Formula	Space group	System	experiment	Method	Mean atomic volume [Å^3/atom]
CrMn2As2	C2/m, monoclinic	-	-	r2SCAN	18.3
LuHfNS2	P21/c	-	-	HSE06	17.7
PtAl3	P-6m2, hexagonal	-	-	r2SCAN	15.6
cubic diamond (C)	-	(001) biaxial strain, ε = +0.8%	unstrained C (Fd-3m): volume = 5.67 Å³/atom (diffraction)	PBEsol	5.7
Bi2In2Se3	R-3m, rhombohedral	-	-	r2SCAN+rVV10	28.1
baddeleyite-type TiO2	P2_1/c, monoclinic	-	volume = 8.68 Å³/atom (diffraction)	r2SCANh	9.6
B2 Mo0.5W0.5	-	-	-	rev-vdW-DF2	15.9
Cd4ZnTe5	I-4	-	-	r2SCAN+rVV10	33.2